Computed values

compound  space group  case  theory  remark  result  observed
Pb4Fe3ScO4(BO3)4  P21/c  -  r2SCAN+U+rVV10  -  V/N 13 A^3/atom  -
hexagonal Tm (0001)/cubic CdTe (110)  -  -  r2SCAN+rVV10  -  shortest interfacial contact distance 2.91 Å; dipole potential step across the interface -0.78 eV  -
Ta₁₃C₁₂Sb  R3̄m  -  r2SCAN  -  theoretical electronic band gap 0.0 eV  -
Sr2LuPaO6  P21/c  -  r2SCAN  -  5d-projected electron count per Lu site in the occupied bands 1.2; occupied Lu 5d band centre relative to the VBM -2.38 eV; 4f-projected electron count per Lu site in the occupied bands 14; occupied Lu 4f band centre relative to the VBM -1.53 eV; 6d-projected electron count per Pa site in the occupied bands 1.7; occupied Pa 6d band centre relative to the VBM -2.85 eV  -
Cu2HgO4  I41/amd  neutral Hg vacancy, 28-atom cell  HSE06  doubtful  theoretical largest eigenvalue gap in the neighborhood of the Fermi level 0.753 eV  -
Hf5Pb  Cmmm  -  AM05  -  electronic DOS in a window of about ±0.2 eV centered on the Fermi energy 0.895 states/eV per atom  -
GaNaH₄  I4₁/a  (001)-oriented surface  r2SCAN  -  specific surface energy 0.1 J/m2  -
TiVN2  P4/mmm  -  r2SCAN  -  Δa/a_0 in percent at a ΔV/V_0 of 1% 0.34; percent change in lattice parameter c per 1% change in volume 0.32  -
HgCd2ZnSe4  P-42m  temperature: 300  r2SCAN+rVV10  -  lattice thermal conductivity along the most conductive direction at 300 K (BTE, r2SCAN) 1.39 W/m·K; Tr(κ_L)/3 of the isotopically pure material at 300 K (BTE, r2SCAN functional) 1.29 W/m·K; r2SCAN BTE mean free path Λ_50 at 50% thermal conductivity accumulation at 300 K 9.5 nm; κ_L along a at 300 K (BTE, r2SCAN) 1.23 W/m·K; BTE-calculated b-direction phonon thermal conductivity κ_ph at 300 K in r2SCAN 1.23 W/m·K  -
HgCuRb₂Cl₆  I4/mmm  -  r2SCAN+rVV10  -  spacing between the uppermost valence band and the next one of like spin 0.53 eV  -
PuScBa₂O₆  Fm3̄m  -  r2SCAN  -  E_hull 0.0 meV per atom; cohesive energy 6.21 eV per atom; mass per unit volume 7.21 g/cm3; formation enthalpy with spin-orbit coupling -3.408 eV per atom  -
V₂NbSrO₈  P3̄m1  -  r2SCAN+U  -  magnetic moment per atom 0.1 μB/atom  -
TiFe2Ni  P4/mmm  -  r2SCAN  -  product of resistivity and electron mean free path along the least favourable axis 10.3 ×10⁻¹⁶ Ω m²; transport spin polarization P_t -43 %  -
LiSrGaN2  C2/m  -  r2SCAN  -  per-axis rms displacement of Li atoms from equilibrium at 298 K 0.107 Å; per-axis rms displacement of Sr atoms from equilibrium at 298 K 0.089 Å; per-axis rms displacement of Ga atoms from equilibrium at 298 K 0.067 Å; per-axis rms displacement of N atoms from equilibrium at 298 K 0.080 Å  -
AgBF₄  Cmcm  -  PBEsol  doubtful  reciprocal of the direction-averaged inverse hole effective mass 4.479 mₑ  -
B-type Y₂O₃  -  Mg substituting for Y, atomic position 4i: 0.47, 0, 0.19  r2SCAN with HSE06 band edges  -  E_ZPL (electron capture, initial charge 0) 4.59 eV; reorganisation energy λ for electron capture by a centre of charge 0 1.36 eV; average phonon energy for electron capture in charge state 0 53 meV; lower-bound Huang-Rhys factor for capture of an electron by the defect with charge 0 25.8; classical NMP barrier (e⁻ capture, initial charge state 0) 1.91 eV; emission peak energy for radiative electron capture in charge state 0 3.23 eV  -
rock-salt RbF  -  structure relaxed at the r²SCAN level  r2SCAN0  -  theoretical smallest direct gap 8.93 eV  band gap = 10.3 eV
Ru₂HoSiC  Cmcm  (112)-oriented surface, Ru termination above Si  r2SCAN  -  specific surface energy 1.8 J/m2  -
Sn₂BiO₆  P4₂/mnm  -  r2SCAN  -  theoretical electronic band gap 0.0 eV  -
Rh₄LaSr₂Sb₃  P4̄m2  -  r2SCAN  -  total spin magnetic moment with spin-orbit coupling 0.59 μB per formula unit  -
PtLiF₆  P3̄1c  -  r2SCAN  -  E_coh with spin-orbit coupling 3.42 eV per atom  -
Pd₇MgAs₂Te₂  I4/mmm  -  r2SCAN  metallic, and in good metals electrons carry most of the heat  B/G 2.83; longitudinal speed of sound 4.30 km s⁻¹; transverse sound velocity 2.11 km s⁻¹; v_m 2.37 km s⁻¹; T_Debye 264 K; amorphous limit of the lattice thermal conductivity 0.66 W/m·K  -
Pbca HfO2(010) on Pnma Ca2Ge(001)  -  -  r2SCAN+rVV10  -  work of separation (WoS) 1.94 J/m2; shortest interfacial contact distance 2.13 Å; dipole potential step across the interface 0.68 eV  -
AuBi₈AsCl₉  P2₁/c  -  r2SCAN+rVV10  -  nearest-neighbour bond length d(Au–As) 2.56 Å; nearest-neighbour bond length d(Bi–Cl) 2.66 Å; nearest-neighbour bond length d(Bi–Au) 2.88 Å  -
La2Ga2TeSe3  Pm  -  PET-OMAD-S (machine-learned potential)  -  ΔH_f -1.3 eV per atom  -
AlGaSc  P6̄m2  -  r2SCAN  -  ω_p 4.73 eV; root-mean-square Fermi velocity 6.28 ×10⁵ m/s; resistivity–mean free path product (ρλ) 15.2 ×10⁻¹⁶ Ω m²; minimum unscreened plasma frequency 3.97 eV; highest plasma frequency ω_p in any direction 5.96 eV; figure of merit ρλ along the optimal transport axis 10.3 ×10⁻¹⁶ Ω m²  -
Au7GaBi2  P-4m2  -  r2SCAN  -  electronic density of states N(E_F) with SO coupling 0.33 per eV per atom  -
ordered Mg₀.₂₅Cd₀.₂₅Zn₀.₅Te  I4̄2m  -  HSE06+D3  -  ΔH_f -0.6 eV per atom  -
Hg₂AgBS₄  Pmn2₁  -  r2SCAN  -  m_e* 0.15 mₑ  -
SnTe  Pnma  -  HSE06 + SOC  -  undoped thermopower S at 900 K with relaxation time inversely proportional to the DOS -63 μV K⁻¹  -
IrTi₂  I4/mmm  -  r2SCAN  -  real part ε_1 of the complex permittivity for 633 nm light 10; imaginary part of the dielectric function at 633 nm 32  -
Sn₂Ca₂As₃  C2/m  -  r2SCAN+rVV10  -  ΔH_f -0.7 eV per atom  -